Simulation summary

PdCo2Sn4 (P-1, triclinic) | r2SCAN | cell volume per atom 19 Å³/atom
GdFe2B2 (I4/mmm, tetragonal) | PET-OMat-S (machine-learned potential) | cell volume per atom 13 Å³/atom
Cu2MgF6 (Pnnm, orthorhombic) | r2SCAN+U | cell volume per atom 12 Å³/atom
V3C (Pmmn, orthorhombic) | PET-OMAD-S (machine-learned potential) | cell volume per atom 11 Å³/atom
La5Mg4Ag4 (I4/m, tetragonal) | r2SCAN | cell volume per atom 27 Å³/atom
TaPd2Au (Pmmm, orthorhombic) | r2SCAN | cell volume per atom 16 Å³/atom
Ta6PdPt (Pm-3), +1.6% uniaxial strain along [111] | SevenNet-0 (machine-learned potential) | cell volume per atom 18 Å³/atom
Ga3In4As4Sb3 (R3m, rhombohedral), +1% biaxial strain in the (0001) plane | r2SCAN | cell volume per atom 29 Å³/atom
Ga4TeSe2S (P2/m) | PET-MAD-S 1.6+D3(BJ) (machine-learned potential) | cell volume per atom 25 Å³/atom
Pd2Cu8Be9Pb (P4/nmm, tetragonal) | r2SCAN | cell volume per atom 11 Å³/atom
Mg3Ga (R-3m, rhombohedral) | r2SCAN | cell volume per atom 20 Å³/atom
AgAlGeTe4 (I-4, tetragonal) | HSE06 | cell volume per atom 32 Å³/atom
PdNi2Al (P4/mmm, tetragonal), -1.5% uniaxial strain along [001] | EAM (force field) | cell volume per atom 14 Å³/atom
zinc-blende HgSe (F-43m) | vdW-DF-cx | cell volume per atom 29 Å³/atom [experimental value: volume 28.07 Å³/atom (diffraction)]
MgVO3 (Cmcm), +0.8% biaxial strain in the (100) plane | PBEsol | cell volume per atom 14 Å³/atom [experimental value: unstrained MgVO3 (Cmmm): volume 13.88 Å³/atom (diffraction)]
hexagonal ErGaO3 | HSE06 | cell volume per atom 12 Å³/atom
ScZrNi2 (P4/mmm, tetragonal) | LDA | cell volume per atom 15 Å³/atom
dichromium phosphide (Fm-3m, cubic) | PBEsol | cell volume per atom 13 Å³/atom [experimental value: Cr2P (Imm2): volume 12.10 Å³/atom (diffraction)]
ZnGaSbTe (R3m) | r2SCAN | cell volume per atom 29 Å³/atom
IrAsTe (Pca21), -0.75% uniaxial strain along [010] | r2SCAN | cell volume per atom 20 Å³/atom
MoOCl4 (I4) | rev-vdW-DF2 | cell volume per atom 23 Å³/atom
Sc3Zr3Ru3CuPt2 (Imm2, orthorhombic) | PET-OMat-S (machine-learned potential) | cell volume per atom 18 Å³/atom
K2PbBr6 (I4/m, tetragonal) | r2SCAN | cell volume per atom 34 Å³/atom
Ti4PtAuC3 (P21/m, monoclinic) | r2SCAN | cell volume per atom 12 Å³/atom
Pd6AuCu2Sn3 (Pmmm, orthorhombic), -0.75% biaxial strain in the (010) plane | r2SCAN | cell volume per atom 16 Å³/atom
CaHf2Pt3 (P4/mmm, tetragonal) | N12 | cell volume per atom 19 Å³/atom
InS2 (C2/m, monoclinic) | rVV10 | cell volume per atom 24 Å³/atom
Zn3InSnSe2 (R-3m) | PBEsol | cell volume per atom 20 Å³/atom
Ba2IrZnO6 (Fm-3m, cubic) | PBEsol | cell volume per atom 13 Å³/atom
Cu2CdGeTeSe3 (I-42m, tetragonal), random-alloy phase | r2SCAN+rVV10 | cell volume per atom 24 Å³/atom
BaAt2 (P-3m1) | HSE06+D3 | cell volume per atom 56 Å³/atom
Ti (Fm-3m) | LDA | cell volume per atom 16 Å³/atom [experimental value: Ti (P63/mmc): volume 17.66 Å³/atom (diffraction)]